- Nb3SiS6 (space group P6322): DFT-r2SCAN unscreened Drude ħω_p 2.60 eV, smallest principal value of unscreened ħω_p 1.91 eV, lowest plasmon frequency 21.47 eV, αs (opaque sample) 62 %, light transmittance τv of a 10 nm layer 25 %, spectral extent of optical hyperbolicity 0.00 eV
- Sc₂ZrInB (space group P4/mmm, no. 123): DFT-r2SCAN unscreened Drude ħω_p 1.67 eV, smallest principal value of unscreened ħω_p 1.33 eV, lowest plasmon frequency 14.45 eV, αs (opaque sample) 51 %, light transmittance τv of a 10 nm layer 24 %, spectral extent of optical hyperbolicity 0.00 eV
- SrCu₂P₂ (space group P4/nmm, no. 129): DFT-r2SCAN unscreened Drude ħω_p 4.59 eV, smallest principal value of unscreened ħω_p 2.48 eV, lowest plasmon frequency 15.52 eV, αs (opaque sample) 50 %, light transmittance τv of a 10 nm layer 64 %, spectral extent of optical hyperbolicity 0.28 eV
- Ca₂TiRh₅B₂ (space group P4/mbm, no. 127): DFT-r2SCAN unscreened Drude ħω_p 3.33 eV, smallest principal value of unscreened ħω_p 3.24 eV, lowest plasmon frequency 12.92 eV, αs (opaque sample) 47 %, light transmittance τv of a 10 nm layer 25 %, spectral extent of optical hyperbolicity 0.00 eV
- Y₃RhIrPtZn₃ (space group P-6, no. 174): DFT-r2SCAN unscreened Drude ħω_p 3.71 eV, smallest principal value of unscreened ħω_p 3.53 eV, lowest plasmon frequency 13.84 eV, localised surface plasmon Q factor (−ε1/ε2) for 633 nm light 0.27, αs (opaque sample) 39 %, light transmittance τv of a 10 nm layer 27 %
- BiTeSe₄ (space group P2/m, no. 10): r2SCAN+rVV10 unscreened Drude ħω_p 2.89 eV, smallest principal value of unscreened ħω_p 2.74 eV, lowest plasmon frequency 7.60 eV, αs (opaque sample) 56 %, light transmittance τv of a 10 nm layer 19 %, spectral extent of optical hyperbolicity 0.00 eV
- La₂ScAl₂ (space group P4/mbm, no. 127): DFT-r2SCAN unscreened Drude ħω_p 2.54 eV, smallest principal value of unscreened ħω_p 2.46 eV, lowest plasmon frequency 12.03 eV, localised surface plasmon Q factor (−ε1/ε2) for 633 nm light 0.04, αs (opaque sample) 41 %, light transmittance τv of a 10 nm layer 29 %
- Sc₅BS₄ (space group I4/m, no. 87): DFT-r2SCAN unscreened Drude ħω_p 4.07 eV, smallest principal value of unscreened ħω_p 3.86 eV, lowest plasmon frequency 12.14 eV, αs (opaque sample) 58 %, light transmittance τv of a 10 nm layer 47 %, spectral extent of optical hyperbolicity 0.00 eV
- Y₃Mg₃RhGa₂ (space group P-62m, no. 189): DFT-r2SCAN unscreened Drude ħω_p 3.46 eV, smallest principal value of unscreened ħω_p 3.11 eV, lowest plasmon frequency 13.28 eV, localised surface plasmon Q factor (−ε1/ε2) for 633 nm light 0.08, αs (opaque sample) 42 %, light transmittance τv of a 10 nm layer 25 %
- Au₅Sn₇ (space group C2/m, no. 12): DFT-r2SCAN unscreened Drude ħω_p 5.43 eV, smallest principal value of unscreened ħω_p 4.45 eV, lowest plasmon frequency 11.16 eV, localised surface plasmon Q factor (−ε1/ε2) for 633 nm light 1.2, αs (opaque sample) 19 %, light transmittance τv of a 10 nm layer 16 %
- Zr₂TiCu (space group P4/mmm, no. 123): DFT-r2SCAN unscreened Drude ħω_p 3.45 eV, smallest principal value of unscreened ħω_p 2.77 eV, lowest plasmon frequency 15.43 eV, localised surface plasmon Q factor (−ε1/ε2) for 633 nm light 0.62, αs (opaque sample) 35 %, light transmittance τv of a 10 nm layer 25 %
- ZrTaAu (space group P4/nmm, no. 129): DFT-r2SCAN unscreened Drude ħω_p 4.36 eV, smallest principal value of unscreened ħω_p 3.33 eV, lowest plasmon frequency 15.38 eV, αs (opaque sample) 46 %, light transmittance τv of a 10 nm layer 22 %, spectral extent of optical hyperbolicity 0.00 eV
- Sr3Sn4Bi (space group I4/mcm): DFT-r2SCAN unscreened Drude ħω_p 2.17 eV, smallest principal value of unscreened ħω_p 1.95 eV, lowest plasmon frequency 11.90 eV, localised surface plasmon Q factor (−ε1/ε2) for 633 nm light 0.11, αs (opaque sample) 47 %, light transmittance τv of a 10 nm layer 26 %
- SrGe₂ (space group R-3m, no. 166): DFT-r2SCAN unscreened Drude ħω_p 1.66 eV, smallest principal value of unscreened ħω_p 1.40 eV, lowest plasmon frequency 0.56 eV, onset of interband transitions 0.94 eV, spectral width of the transmission window above the plasmon 0.38 eV, αs (opaque sample) 58 %
- SrIr (space group P6₃/mmc, no. 194): r2SCAN+rVV10 unscreened Drude ħω_p 3.18 eV, smallest principal value of unscreened ħω_p 0.96 eV, lowest plasmon frequency 6.12 eV, αs (opaque sample) 56 %, light transmittance τv of a 10 nm layer 41 %, spectral extent of optical hyperbolicity 0.13 eV
- Y₄SbTe₂S (space group P2/m, no. 10): r2SCAN+rVV10 unscreened Drude ħω_p 3.27 eV, smallest principal value of unscreened ħω_p 2.65 eV, lowest plasmon frequency 15.83 eV, αs (opaque sample) 58 %, light transmittance τv of a 10 nm layer 53 %, spectral extent of optical hyperbolicity 0.00 eV
- Ni₂PtCu₂Ga₂ (space group C2/m, no. 12): DFT-r2SCAN unscreened Drude ħω_p 5.65 eV, smallest principal value of unscreened ħω_p 4.78 eV, lowest plasmon frequency 16.49 eV, localised surface plasmon Q factor (−ε1/ε2) for 633 nm light 0.27, αs (opaque sample) 36 %, light transmittance τv of a 10 nm layer 25 %
- TiSi₂ (space group Pnma, no. 62): DFT-r2SCAN unscreened Drude ħω_p 2.17 eV, smallest principal value of unscreened ħω_p 2.08 eV, lowest plasmon frequency 18.99 eV, αs (opaque sample) 44 %, light transmittance τv of a 10 nm layer 18 %, spectral extent of optical hyperbolicity 0.00 eV; vs expt.: TiSi2 (Fddd): plasma energy = 4.2 eV (Drude fit to optical constants)